First-principles data

[PBEsol+D3] ordered Cd0.375Zn0.625Te (space group R3m), at p = 3 GPa: theoretical minimum direct band gap = 0.933 eV
[PET-OMAD-S (machine-learned potential)] Hf2Nb4ScZr (space group Cmm2), Cmm2 site ordering, fraction of unlike pairs = 67%: volume = 19.6 Å3/atom
[DFT (LDA)] Ba3O4Pt (space group I4/mmm), (001) plane strained biaxially by -1%: wavenumber of the lowest-lying optical phonon at the Brillouin zone centre (negative if imaginary) = -28.68 cm^-1
[DFT-HSE06] K2TlAsCl6 (space group R3): theoretical minimum direct band gap = 2.961 eV
[DFT-r2SCAN] Ba3Ga3Zn2 (space group Cmcm): Ba 5d partial density of states at the Fermi level per eV per Ba atom = 0.65, Zn 3d partial density of states at the Fermi level per eV per Zn atom = 0.012, Ga 4s partial density of states at the Fermi level per eV per Ga atom = 0.027, Ga 4p partial density of states at the Fermi level per eV per Ga atom = 0.65
[BEEF-vdW] Mo4SiGe (space group Pmc21): volume = 15.2 Å3/atom
[r²SCAN+rVV10] La2AgScTe5 (space group Cmc21): E_above_hull = 29 meV/atom, cohesive energy = 4.60 eV/atom, density ρ = 6.57 g cm⁻³, E_form (SOC) = -1.440 eV/atom
[DFT-r2SCAN] LaCu9Sn4 (space group I4/mcm): density of electronic states at εF = 0.23 per eV per atom
[r²SCAN+rVV10 and r²SCAN] MgHg2Te3 (space group Cc): elastic tensor component C11 = 62.2 GPa, elastic tensor component C12 = 32.4 GPa, elastic tensor component C13 = 28.9 GPa, elastic tensor component C22 = 62.6 GPa, elastic tensor component C23 = 29.0 GPa, elastic tensor component C33 = 67.4 GPa
[r²SCAN with HSE06 band edges] tetragonal Ag2MgSiS4 (space group I-4), substitutional Dy impurity at the Ag site, site 2c at 0 0.5 0.25 (remark: further charges may be stable): E_ZPL (hole capture, initial charge +1) = 1.94 eV, relaxation energy for hole capture in charge state +1 = 0.20 eV, average phonon energy for hole capture in charge state +1 = 38 meV, HR factor S, lower limit (h⁺ capture, charge state +1) = 5.3, classical nonradiative hole-trapping barrier (defect charge +1 before capture) = 3.78 eV, peak photon energy emitted if hole capture by the +1 charge state is radiative = 1.74 eV
[DFT-r2SCAN] Ti2TaPb (space group P4/mmm): Fermi-level density of states g(EF) in the presence of SOC = 0.62 per eV per atom
[DFT-PBE] alabandite (MnS): a = 5.132 Å [measured: a = 5.224 Å (rock salt, diffraction reference card)]
[DFT-PBEsol] CaCuAs2O7 (space group P21/c): highest magnetic moment on any atom = 0.59 μB, Js = 0.00 T, energy of the lowest non-ferromagnetic order relative to the ferromagnetic state = -30 meV per magnetic atom
[DFT-r2SCAN] BiPdPt (space group C2/m): imaginary dielectric function ε2 (interband only) at 0.5 eV = 63, imaginary dielectric function ε2 (interband only) at 0.75 eV = 48, imaginary dielectric function ε2 (interband only) at 1 eV = 44, imaginary dielectric function ε2 (interband only) at 1.25 eV = 36, imaginary dielectric function ε2 (interband only) at 1.5 eV = 29, imaginary dielectric function ε2 (interband only) at 2 eV = 19
[r²SCAN+U] F6MnNa3 (space group P2_1/c): elastic tensor component C44 = 24.6 GPa, elastic tensor component C55 = 22.5 GPa, elastic tensor component C66 = 24.0 GPa, elastic tensor component C15 = -2.3 GPa, elastic tensor component C25 = 4.7 GPa, elastic tensor component C35 = -5.9 GPa
[SevenNet-0 (machine-learned potential)] NiRh2 (space group C2/m) (remark: without LO-TO splitting): highest phonon wavenumber at q = 0 (without LO–TO splitting) = 241 cm^-1
[DFT-HSE06] SnHgS2 (space group R-3m), (11-20) surface, 5.4 Å film: E_surf = 0.35 J/m^2
[DFT-r2SCAN] ZnGa2Se3S (space group P1), at 600 K: median phonon MFP for thermal transport = 59 nm, median group velocity of heat-carrying phonons = 2.3 km/s, κ-weighted median phonon relaxation time = 23 ps
[DFT-HSE06] amorphous Al40O60, Tl on the Al site (TlAl), site-to-site average (remark: this method failed its lab check; a learned potential made the glass; the carrier often lies away from the defect): ε(1+/0) − Ev = 0.66 eV, donor ionization energy (1+/0) = 4.80 eV
[DFT-r2SCAN] Ca2Fe2N5Ta (space group Pnma): density ρ = 5.19 g cm⁻³, energy above the lowest-energy combination of other phases = 47 meV/atom, cohesive energy = 5.44 eV/atom
[DFT-PBEsol] GdLa3O (space group Pm-3m): electrical resistivity at 300 K = 47.0 μΩ·cm
[r²SCAN+U] CuSiO3·H2O dioptase: highest spin moment in any atom-centred sphere = 0.74 μB
[DFT-HSE06] Al2SbAs (space group I-42d): theoretical E_gap = 1.83 eV
[r²SCAN+D4] As5In6N (space group P31m), (10-10) plane strained biaxially by +0.5%: theoretical E_gap = 0.00 eV
[AM05] HgSe (space group P4_2/mnm): formation energy from the elements = -0.20 eV/atom [measured: HgSe (F-43m): formation enthalpy = -59.5 kJ/mol (298 K)]
[DFT-r2SCAN] Au6Bi2Ca (space group P3m1): formation energy from the elements = -0.28 eV/atom
[DFT-r2SCAN] Ba2Ir2Sn3Zn (space group Cm), Mössbauer signal from 119Sn nuclei: ⟨δ⟩ relative to CaSnO3 or SnO2 = 1.83 mm/s
[r²SCAN+rVV10 shifted to the HSE06 gap] Cl6InNpRb (space group P4_2nm): RI at 589 nm (polarization ⊥ c) = 1.91, refractive index for 589 nm light polarised parallel to the c-axis = 1.96
[DFT (LDA)] BaTaNbF6 (space group P312): formation energy from the elements = -2.97 eV/atom
[r²SCAN+rVV10] amorphous Ti53Ta30Al17 oxide (remark: a learned potential made the glass): electronic contribution to the dielectric constant = 4.66, static dielectric constant = 21.6
[r²SCAN shifted to the HSE06 gap] As4Ca3Cu2Zn2 (space group P-3m1): theoretical onset–gap separation (E_onset − E_gap) = 1.07 eV, direct optical absorption onset E_onset at 10 μm⁻¹ = 2.50 eV, α_direct at λ = 589 nm = 3.9 per μm, limiting efficiency of a 0.5-micrometre-thick solar cell based on the direct absorption spectrum = 9.7 %
[HSE06 + SOC] Si/Ge0.96875Sn0.03125 on Si0.9375Ge0.0625(110): band offset CBM(Ge0.96875Sn0.03125) − CBM(Si) = 0.0887 eV, band offset VBM(Si) − VBM(Ge0.96875Sn0.03125) = -1.12 eV, theoretical band gap of Si = 1.11 eV, theoretical band gap of Ge0.96875Sn0.03125 = 0.0755 eV